DFT results

compound & symmetry & system & method & result & experiment \\
\hline
russellite bismuth tungstate & - & interstitial H, at the defect's most favorable μ limit & r²SCAN with HSE06 band edges & midgap formation energy -0.09 eV & - \\
intermetallic Sr₂MgAg₃Al₄ & P4̄m2, tetragonal & - & r²SCAN & product of resistivity and electron mean free path along the least favourable axis 19.4 ×10⁻¹⁶ Ω m² & - \\
R-3m Al4C3(0001) on F-43m BeS(111)B & - & - & r²SCAN+rVV10 & work of separation (WoS) 1.53 J m⁻²; minimum atom–atom distance between film and substrate 1.66 Å; interface dipole potential 0.00 eV & - \\
Co2AgAl & P3m1 & +2% uniaxial strain along [1-100], other dimensions held & r²SCAN+rVV10 & density of states within about 0.2 eV of the Fermi energy 0.444 states/eV per atom; average Fermi velocity 4.199 10⁵ m/s; degree of spin polarisation around EF -37.66 %; maximum site-projected spin moment 2.100 Bohr magnetons & - \\
intermetallic Mg₄VPt₁₅ & P4/mmm, tetragonal & - & r²SCAN & nearest-neighbour spacing d(Pt–Pt) 2.72 Å; distance between the nearest vanadium and platinum atoms 2.72 Å; distance between the nearest magnesium and platinum atoms 2.76 Å & - \\
CsK2ScP2O8 & P-3m1 & - & HSE06 & volume 14.9 Å³ per atom & volume 14.72 Å³/atom (293 K, diffraction) \\
wurtzite aluminum nitride & P6₃mc, hexagonal & complex of Al-site Be and Al-site Hf & r²SCAN & lowest energy found relative to the nearest-neighbour configuration for defects 4.37 Å apart in charge state 0 0.29 eV & - \\
RbCeMnSe3 & Cmcm & - & r²SCAN+rVV10 & rubidium electric field gradient (Vzz) -0.41 ×10²¹ V/m²; EFG asymmetry parameter η at the Rb site 0.53; Rb quadrupolar coupling constant CQ (absolute value) 1.32 MHz; position of the highest-frequency peak in the rubidium NQR spectrum 0.691 MHz; manganese electric field gradient (Vzz) -3.43 ×10²¹ V/m²; EFG asymmetry parameter η at the Mn site 0.22 & - \\
Pb₂YSbO₆ & C2/c, monoclinic & - & r²SCAN & highest lattice vibrational frequency 732 cm-1; average phonon frequency 286 cm-1; TD derived from the average phonon frequency 549 K; maximum phonon gap 63 cm-1; zero-point vibrational energy (ZPVE) 53.2 meV per atom; specific isochoric heat capacity cv at T = 298 K 0.285 J/g·K & - \\
intermetallic CoPt₅ (101̄0) surface & P6̄2m, hexagonal & 8.2 Å thick film & PBEsol & surface formation energy 2.30 J m⁻² & - \\
calcium copper platinum oxide (CaCuPt₂O₆) & C2/m, monoclinic & - & r²SCAN+U & formation energy per atom -1.32 eV atom⁻¹ & - \\
gold zirconium sulfide (AuZr₄S₈) & F4̄3m, cubic & - & r²SCAN & average Bader volume of Au 24.8 Å³; average Bader volume of Zr 12.7 Å³; average Bader volume of S 27.7 Å³ & - \\